First-principles data

* Sr2CoAuN in P4/mmm: PET-OMat-S (machine-learned potential) min. optical phonon freq. at Γ (imag. as negative) 44.67 cm⁻¹
* Ga2TeSe in Ima2, +3% biaxial strain in the (001) plane: r2SCAN energy relative to the unstrained structure 6.825 meV atom⁻¹, average of the two in-plane principal stresses (tension taken as positive) 1.157 GPa
* Rb₂Hg₂PdBr₂Cl₆ in C2/m: r2SCAN+rVV10 E_hull 0.0 meV atom⁻¹, cohesive energy 2.66 eV per atom, crystal density 4.82 g/cm^3, E_form (SOC) -1.241 eV per atom
* NaBr·2H₂O in P2₁/c, interstitial bromine (Brᵢ): r2SCAN+rVV10 with HSE06 band edges ZPL position for electron capture by a center of charge 0 3.64 eV, average phonon energy for electron capture in charge state 0 68 meV, spectral width of the emission at T = 300 K (e⁻ capture, initial q = 0) 0.82 eV
* CuS₂ in Pnnm: r2SCAN temperature coefficient of resistance (TCR) at 300 K 0.37 % per K, resistivity ρ at T = 77 K 3.2 uOhm cm, electrical resistivity ρ at 300 K of a 8 nm wire oriented along the most favourable of the three axes 27 uOhm cm, current-weighted electron mean free path at 300 K 6.1 nm, Drude relaxation time at 300 K 9.3 fs, carrier thermal conductivity at 300 K according to the Wiedemann–Franz law 34 W/(m K)
* BaAu₃Si(100) slab in I4mm, 4.7 Å slab: r2SCAN+SOC DOS within ~0.2 eV of E_F 0.571 states/eV per atom
* W2MoSe4S2 in P3m1: r2SCAN+rVV10 and r2SCAN hole Fröhlich parameter α_h 0.021, hole polaron binding energy 0.74 meV, polaron-renormalised hole mass 0.88 m_0
* Y₃IrAu₂In₃(101̄0) slab in P6̄2m, 6.6 Å slab: r2SCAN work function Φ 3.24 eV
* alpha-Cs3Sb2Cl9 in P321: optB86b-vdW mean atomic volume 32.2 Å³/atom; vs lab value: volume = 33.68 Å³/atom (diffraction)
* ScZrPt2Zn2 in P-3m1: r2SCAN worst-axis ρ_0λ 12.9 ×10⁻¹⁶ Ω m²
* BaIrCuAl5 in Imm2: PBEsol + SOC superconducting critical temperature T_c at μ* = 0.10 0.00 K, superconducting critical temperature T_c at μ* = 0.16 0.00 K
* GeAs2S4 in R-3m: rVV10 (remark: without LO-TO splitting) highest-frequency Γ mode without LO–TO splitting 299 cm⁻¹
* CaFeSi in P4/nmm: r2SCAN density of states at the Fermi level 0.093 per eV per atom
* RuZnO₄(001) slab in P2/c, 5.0 Å slab: PBEsol surface formation energy 0.86 J m⁻²
* La₇Ga₃N₂ in Cmmm: r2SCAN ε″ (interband, 0.5 eV) 45, ε″ (interband, 0.75 eV) 36, ε″ (interband, 1 eV) 31, ε″ (interband, 1.25 eV) 36, ε″ (interband, 1.5 eV) 29, ε″ (interband, 2 eV) 19
* Ca₈ZnSn₂ in C2/m: r2SCAN J_s 0.035 T, spin polarization of the density of states at the Fermi level 35 %
* VP₂O₇ in Fdd2: r2SCAN+U antiferromagnetic ordering temperature 1.9 K, magnetic ordering temperature in the mean-field approximation 2.7 K, θ_CW -1.8 K, magnon energy bandwidth 1.6 meV, speed of the fastest magnons 0.71 km/s, slowest magnon speed 0.37 km/s; vs lab value: VP2O7 (C2/c): Néel temperature = 1.93 K (from the ³¹P NMR relaxation rate, on a polycrystal)
* a-GeSiSbSeS (atomic ratio Ge:Si:Sb:Se:S = 10:18:17:39:15.9): HSE06 (remark: a learned potential made the glass) computed energy gap excluding band tails 2.183 eV
* Y₈IrIn₃ in P6₃mc: r2SCAN elastic stiffness constant C11 106 GPa, elastic stiffness constant C12 46.8 GPa, elastic stiffness constant C13 37.3 GPa, elastic stiffness constant C33 70.5 GPa, elastic stiffness constant C44 40.6 GPa
* BS₂F₃ in C2/c, free holes: r2SCAN + SOC maximum S²σ/τ at 300 K 25 ×10¹⁰ W/(m K² s), maximum S²σ/τ at 600 K 50 ×10¹⁰ W/(m K² s), maximum S²σ/τ at 900 K 67 ×10¹⁰ W/(m K² s)
* β-Nb₂C: r2SCAN mean atomic volume 14.0 Å³/atom
* LuClI₂ in P2₁/m: mTASK (remark: doubtful) electron effective mass m* 0.98 m_0
* SmMgIn in P-62m: r2SCAN + SOC (remark: The undoped crystal's own electrons and holes change the coefficient by 10 μV/K or more up to 10²⁰ per cm³ at 300 K, up to 10²¹ at 600 K and up to 10²¹ at 900 K, and the second set's often at heavier doping and lower temperature too. Those values, of which some even have their sign reversed, hang on the overlap, and on giving electrons and holes the same relaxation time. r2SCAN can close a real gap. In the DFT code and without spin-orbit coupling, HSE06 gives these bands no gap) S_a (undoped, 300 K) 2 μV K⁻¹, S_a (undoped, 600 K) -11 μV K⁻¹, S_a (undoped, 900 K) -23 μV K⁻¹, Seebeck coefficient S_c of the undoped material at 300 K -26 μV K⁻¹, Seebeck coefficient S_c of the undoped material at 600 K -35 μV K⁻¹, Seebeck coefficient S_c of the undoped material at 900 K -24 μV K⁻¹
* Cu₂As₂O₇ in C2/c, calculated at 300 K: r2SCAN wavenumber below which vibrational modes carry 50% of the heat current 47 cm⁻¹